Simulation summary

Calculations on LiNiO2 (lithium nickelate) (space group P-1) with r²SCAN+U+rVV10 fit to orders yield a Curie-Weiss temperature from energy mapping of 365 K. When LiNiO2 (R-3m) is measured, the Curie-Weiss temperature is 29 K (with a little nickel in lithium's place, from the magnetic susceptibility, on a powder). Calculations on CaMn2O4 (space group Cmcm) (transition: Néel) with r²SCAN+U+rVV10 fit to orders yield a Curie-Weiss temperature from energy mapping of -14 K, a spin-wave bandwidth (total-energy mapping method) of 47 meV and a magnon velocity from energy mapping of 8.1 km s⁻¹. With r²SCAN+U fit to orders, we obtain for Ca4FeO5 (space group Cm) (transition: Curie) a Curie-Weiss temperature from energy mapping of 16 K. With r²SCAN+U fit to orders, we obtain for FeCrF7 (space group Imma) (transition: Néel) a Curie-Weiss temperature from energy mapping of -181 K, a spin-wave bandwidth (total-energy mapping method) of 19 meV and a magnon velocity from energy mapping of 7.1 km s⁻¹. Calculations on BaCrF4 (space group R-3) (transition: Curie) with r²SCAN+U fit to orders yield a Curie-Weiss temperature from energy mapping of 84 K, a spin-wave bandwidth (total-energy mapping method) of 21 meV and a spin stiffness D (fit to magnetic orderings) of 34 meV Å². With r²SCAN+U fit to orders, we obtain for CrSbO4 (chromium antimonate) (space group I41md) (transition: Néel) a Curie-Weiss temperature from energy mapping of -43 K. Calculations on La2MnVO6 (space group C2/m) (transition: Néel) with r²SCAN+U fit to orders yield a Curie-Weiss temperature from energy mapping of -7 K. Calculations on Ba2BiFeO6 (space group Fm-3m) (transition: Néel) with r²SCAN+U fit to orders yield a Curie-Weiss temperature from energy mapping of -727 K, a spin-wave bandwidth (total-energy mapping method) of 56 meV and a magnon velocity from energy mapping of 34.9 km s⁻¹.